Computed values

tetragonal Mo2CoB2 [P4/mbm] by DFT-r2SCAN (remark: the magnetic order is undecided) -> maximum atomic magnetic moment μ_max 1.23 Bohr magnetons, saturation magnetic polarisation J_s 0.00 T, abs(P(E_F)) 0.0 %, ferromagnetic stabilization energy relative to the lowest competing magnetic order -3 meV per magnetic atom
trigonal Ga2AsS2 [P-3m1] by r2SCAN+rVV10, averaged at 300 K -> average hole effective mass 0.71 m_e
fluorite cadmium difluoride by HSE06@PBE -> calculated band gap 5.14 eV; vs experimental value: band gap = 8.0 eV (cubic fluorite)
orthorhombic ScCo2Si2 [Pbcm] by DFT-r2SCAN -> average volume per atom 12.7 Å³/atom
β-Sn [I41/amd], +2% biaxial strain in the (001) plane by DFT-PBEsol -> a 5.945 Å, lattice parameter c 3.123 Å, calculated density 7.145 g cm⁻³, average nearest-neighbour interatomic distance 3.073 Å, shortest Sn–neighbor distance in the first coordination shell 3.073 Å, largest Sn–ligand distance in the first coordination shell 3.123 Å; vs experimental value: unstrained Sn (A5, I41/amd): density = 7.3 g/cm³ (298 K); unstrained Sn (β tetragonal, I41/amd): a = 5.831 Å
tetragonal MnGaAs2 [I-42d] by DFT-r2SCAN -> calculated density 4.93 g cm⁻³, signed distance to the hull of all other phases (positive above) 176 meV per atom, cohesive energy 3.23 eV per atom, density of states at the Fermi level 0.21 per eV per atom
LiNbWO6 [R3] by DFT-HSE06 -> average volume per atom 11.8 Å³/atom; vs experimental value: LiNbWO6 (P-421m): volume = 11.29 Å³/atom (diffraction)
tetragonal Ti2CuAl [I4/mmm] by DFT-PBE -> mean density of states in a window of roughly ±0.2 eV centred on E_F 1.165 states/eV per atom, avg. Fermi velocity v_F 3.125 10⁵ m/s
ThNCl [R-3m] by DFT-HSE06 -> E_f -2.26 eV per atom
rhombohedral NaLiNb2O6 [R3] by DFT-PBE -> static relative permittivity 36.2
hexagonal KSn2 [P63/mmc] by DFT-r2SCAN -> minimum over directions of the r2SCAN phonon-limited resistivity ρ at 300 K 39.78 μΩ cm
TiAl3-type Pd3Tl [I4/mmm] by PBEsol with the coupling to phonons, with spin-orbit coupling -> γ (with SOC) 4.11 mJ/(mol K²)